DFT results

Sc4RhSb (P21/m)
functional: r2SCAN
volume per atom: 21.4 A^3/atom

zircon-type YAsO4, point defect Si_As
functional: r²SCAN with HSE06 band edges
remark: further charges may be stable
E_ZPL (electron capture, initial charge 0): 4.29 eV
lattice relaxation energy for electron capture by the 0 charge state: 1.24 eV
average phonon energy for electron capture in charge state 0: 65 meV
lower limit of the Huang-Rhys parameter for electron capture at q = 0: 19.2
classical barrier for electron capture by multiphonon emission at a center of charge 0: 1.87 eV
emission maximum assuming radiative electron capture by a center of charge 0: 3.05 eV

YbLiO2 (I41/amd, tetragonal), (0 0 1) facet, O-terminated, with LiYb beneath
functional: r2SCAN
magnetization integrated within the sphere around each topmost Yb atom: 0.90 μB

Pu2LiRb3O6 (C2/m, monoclinic)
functional: r²SCAN+U
magnitude of the spin contribution to the plutonium magnetic moment in the presence of SOC: 3.42 μB
total spin moment M_spin with spin–orbit coupling (SOC): 7.68 μB per formula unit

AlCrV (I4mm, tetragonal), double counting: fixed, bands: r2scan, kelvin: 600
functional: r²SCAN+DMFT at 600 K with a fixed double counting
percentage of magnetic-ion-derived states at the poorer edge of the DMFT gap Eg, reported as 0 if Eg is zero or set by a wide band: 0.00 %

NdHF10B2 (P21/m, monoclinic)
functional: r2SCAN
remark: 4f levels left out
calculated minimum direct band gap: 8.60 eV

Hg2TeF5 (Cm, monoclinic), wavelength: 633, thickness: 10
functional: r2SCAN
lowest plasma energy ħω_p over all polarisations: 0.03 eV
Ep,mid/Ep,max of the three principal plasma energies: 0.73
energy width ΔE of the transparent range above the lowest plasmon resonance: 3.04 eV
reflectivity R(λ = 633 nm): 32 %
quasi-static Q_LSPR (−ε1/ε2) at 633 nm: 0.00
L*: 60

In2MgS4 (R-3m, rhombohedral)
functional: r²SCAN+rVV10
size of the In NMR quadrupolar coupling CQ: 211 MHz
highest In NQR frequency: 35.2 MHz

Zr3SiS (Cmcm)
functional: HSE06
volume per atom: 19.1 A^3/atom

AgPt4Te8 (F-43m)
functional: r²SCAN+rVV10
B0: 58 GPa

C10H12N4O5S (P1)
functional: r²SCAN+rVV10
hydrostatic pressure coefficient of the energy gap: -34.2 meV/GPa
calculated slope of Eg versus the natural logarithm of volume: 0.65 eV
calculated hydrostatic deformation potential of the lowest direct gap (dE/d ln V): 0.47 eV
bulk modulus: 18.9 GPa

ZrCuCsS3 (Cmcm, orthorhombic), r2SCAN-optimized structure
functional: DD-r²SCANH with spin-orbit coupling
calculated minimum direct band gap: 1.74 eV
experimental value: band gap 1.42 eV (diffuse reflectance)

AgLaTeS (R-3m, rhombohedral), (10-14) facet, AgS-terminated, with LaTe beneath
functional: r²SCAN+rVV10
surface formation energy: 0.46 J m-2

SrF2(111) (fluorite type) with a V(110) overlayer
functional: r²SCAN+rVV10
remark: this method failed a lab check: a work of adhesion's change between two substrates
separation work: 0.70 J m-2
work of adhesion (limited to the metal's work of cohesion): 0.70 J m-2
contact angle θ: 140 deg

BiCuPd2 (Fm-3m, cubic)
functional: r2SCAN
remark: metallic, and in good metals electrons carry most of the heat
B/G: 9.44
compressional wave velocity: 3.50 km/s
transverse elastic wave velocity vt: 1.07 km/s
vm: 1.22 km/s
Debye characteristic temperature: 141 K
κ_min: 0.48 W m⁻¹ K⁻¹

CaMnF6 (Fm-3m), (100) surface, ending in F over CaMnF4, from the bulk band edges
functional: r²SCAN+U
E_vac − E_VBM: 9.69 eV